Computed values

With r2SCAN+rVV10, we obtain for amorphous Si66Zr19La15 oxynitride with 16% N (remark: a learned potential made the glass) a density of 3.73 g/cm³.

Calculations on Co4 Fe1 Ni1 (space group P3m1, No. 156) with TASK yield a calculated band gap of 0.00 eV.

Calculations on Am1 O4 Sb1 (space group P2₁/c, No. 14) with r2SCAN yield an electron mass (along b) of 3.3 m_e, an electron mass (at 5° from [101]) of 3.8 m_e and an electron mass (at 4° from [10−1]) of 7.2 m_e.

With HSE06, we obtain for Ba3P14 (space group P21/c) a calculated least direct gap of 2.56 eV.

Calculations on C10H24Cu2N4O8 (space group P-1) with r2SCAN+D3(BJ) (remark: not the ground state; doubtful) yield a hole mass (harmonic mean over directions) of 3.447 m_e.

Calculations on the Mg5 Mo6 O15(100) surface (space group I-4m2, No. 119) with r2SCAN yield a work function of 3.06 eV.

Calculations on Ge3 Se3 Sn1 Te1 (space group Pm, No. 6) (+2.4% biaxial strain in (001), no Poisson relaxation) with LDA yield a mean electron effective mass of 0.25 m_e.

With r2SCAN, we obtain for Ag1 S2 Sb1 (space group P4mm, No. 99) a lattice constant a of 3.875 Å, a lattice constant c of 5.896 Å, a density of 5.510 g/cm³ and a mean distance to the nearest neighbour of 2.487 Å. In experiments on Ag1 S2 Sb1 (miargyrite, C2/c), the density is 5.25 g/cm³ (specific gravity of mineral).

With r2SCAN+rVV10 with HSE06 band edges, we obtain for the rock-salt NaI(100)/sodalite-type Ca₄Al₆O₁₃(100) heterojunction a valence offset (film less substrate) of 1.35 eV and a conduction offset (film less substrate) of 0.219 eV.

Calculations on Li2Sr3Tl (space group P-3m1) with r2SCAN yield a resistivity times mean free path along worst axis of 38.0 ×10⁻¹⁶ Ω m².

With r2SCAN+rVV10, we obtain for Cd1 Cl8 Cs3 K3 (space group R-3m, No. 166) a calculated least direct gap of 4.61 eV.

With r2SCAN, we obtain for Ir2 Ni1 Zn5 (space group I4/mmm, No. 139) a magnetisation of 0.026 T and a spin polarisation at Fermi level of -5 %.

Calculations on Baᵢ in Ba1 F6 Hf1 (space group Cmme, No. 67) (at the chemical potential limit most favorable to the defect) with r2SCAN with HSE06 band edges (remark: further charges may be stable) yield a formation energy with Fermi level at valence band top (charge +2) of -8.80 eV and a formation energy with Fermi level at valence band top (charge 0) of 6.77 eV.

Calculations on Ra2LuTaO6 (space group Fm-3m) with r2SCAN yield a r2SCAN gap without the coupling of 4.03 eV.

Calculations on the Cs2 F6 Pt1(110) surface (space group Fm-3m, No. 225) (9.5 Å thick) with r2SCAN yield a surface electron affinity of 4.05 eV.

Calculations on Hg1 Mg1 Se1 Te1 (space group Pmm2, No. 25) with r2SCAN yield a volume of 31.1 Å³/atom.

Calculations on Fe1 Mn1 Ni1 Pt3 (space group P4mm, No. 99) (under an applied pressure of 6 GPa) with LDA (remark: not the ground state) yield a density of states within about 0.2 eV of the Fermi level of 1.306 states/eV per atom, a spin polarisation near the Fermi level of 23.72 %, a largest spin moment on one atom of 2.608 μB and an orbital moment of the most magnetic element of 0.093 μB.

Calculations on F4 Fe1 H1 (space group C2/c, No. 15) with r2SCAN+U+rVV10 shifted to the HSE06 gap yield an onset of direct absorption at 1 per μm of 5.24 eV, a calculated onset above band gap of 0.06 eV, an onset of direct absorption at 10 per μm of 5.51 eV, a direct absorption at 589 nm of 0.00 per μm and an efficiency of an ideal solar cell 0.5 μm thick by direct absorption of 0.0 %.

Calculations on Cs2KAuF6 (space group Fm-3m) with r2SCAN shifted to the HSE06 gap yield a refractive index at long wavelengths of 1.59, an electronic permittivity of 2.54, a refractive index at 589 nm of 1.62, a Abbe number of 22, an onset of direct absorption at 1 per μm of 3.09 eV and a calculated onset above band gap of 0.00 eV.

Calculations on Ga1 Se2 Ta4 Te6 (space group Imm2, No. 44) with r2SCAN+rVV10 shifted to the HSE06 gap yield a refractive index at 589 nm (along a) of 3.49, a refractive index at 589 nm (along b) of 3.00 and a refractive index at 589 nm (along c) of 3.60.

Calculations on C₁₆H₂₆Cl₂N₂O₁₆ (space group P-1, No. 2) with r2SCAN+rVV10 yield an elastic constant (C24) of -3.1 GPa, an elastic constant (C25) of 1.3 GPa, an elastic constant (C26) of -6.0 GPa, an elastic constant (C34) of -3.6 GPa, an elastic constant (C35) of -4.6 GPa and an elastic constant (C36) of -1.3 GPa.

Calculations on Al1 O3 Y1 (space group Pnma, No. 62) ((001) in-plane biaxial strain of +0.5%) with HSE06 yield a volume of 10.2 Å³/atom. In the lab, unstrained Al1 O3 Y1 (P63/mmc) shows a volume of 12.34 Å³/atom (diffraction).

With r2SCAN, we obtain for Fe2 Ni8 Pd1 (space group C2/m, No. 12) a nearest neighbours (Fe–Ni) of 2.43 Å, a nearest neighbours (Ni–Ni) of 2.44 Å and a nearest neighbours (Ni–Pd) of 2.53 Å.

Calculations on the Al7 Ti3(001) surface (space group C2/m, No. 12) with r2SCAN yield a surface energy of 1.27 J/m2.

With HSE06, we obtain for As1 Sn4 Te7 (space group P-3m1, No. 164) a density of states within about 0.4 eV of the Fermi level of 0.381 states/eV per atom.

With HSE06, we obtain for the La(Al)–Y(Al) pair in α-Al₂O₃ (space group R-3c, No. 167) a binding energy (positive if they attract) (Fermi level at the valence band's top) of 0.01 eV, a binding energy (positive if they attract) (Fermi level at mid-gap) of 0.16 eV and a binding energy (positive if they attract) (between neutral defects) of 0.16 eV.

With r2SCAN, we obtain for Mo2AsP (space group Pmm2) (3 + 3 superlattice) a density of states within about 0.4 eV of the Fermi level of 0.422 states/eV per atom.

With r2SCAN shifted to the HSE06 gap, we obtain for CaPtTeO6 (space group P312) an onset of direct absorption at 1 per μm of 4.32 eV, a calculated onset above band gap of 0.23 eV, an onset of direct absorption at 10 per μm of 4.54 eV, a direct absorption at 589 nm of 0.00 per μm and an efficiency of an ideal solar cell 0.5 μm thick by direct absorption of 0.0 %.

With r2SCAN + SOC, we obtain for Al2 Ni9 V1 (space group P4/mmm, No. 123) a spin magnetisation of 0.07 T.

Calculations on the P(S)–Va(Mo) pair in 2H-MoS₂ with HSE06 (remark: P_S–v_Mo(0) can rearrange into a lower defect; P_S–v_Mo(-1) can rearrange into a lower defect; P_S–v_Mo can rearrange into a lower defect) yield a transition level above valence band (0/-1) of 0.30 eV and a transition level below conduction band (0/-1) of 1.14 eV.

With r2SCAN, we obtain for Ti5B2Te (space group I4/mcm) an electrons per atom (filled shells, Te 5p) of 4.3 and a band centre from the Fermi level (filled shells, Te 5p) of -5.17 eV.

With r2SCAN+rVV10, we obtain for SnS2 on BiOI a binding energy of 11.6 meV/Å², a spacing of 3.65 Å and an interface dipole of 0.0470 eV.